DFT results

[r2SCAN + spin-orbit coupling] tetragonal Li₆CrO₅Br [#119]: orbital moments (spins along c, Cr) = -0.022 μB, orbital moments (spins along a, Cr) = -0.008 μB
[r2SCANh] pyrite-type manganese ditelluride: volume = 28.4 Å³ per atom [experiment: volume = 27.89 Å³/atom (diffraction)]
[r²SCAN] Ti3Ta2Mo3 [Immm]: width of hyperbolic range = 0.00 eV, mean interband ε2 from 800 to 2500 nm = 47
[HSE06] tetragonal K₂FeP₂O₇ [#113], (101) facet, terminated by a half layer of O over K, a half layer of O and PO, from the bulk band edges: surface electron affinity = 0.91 eV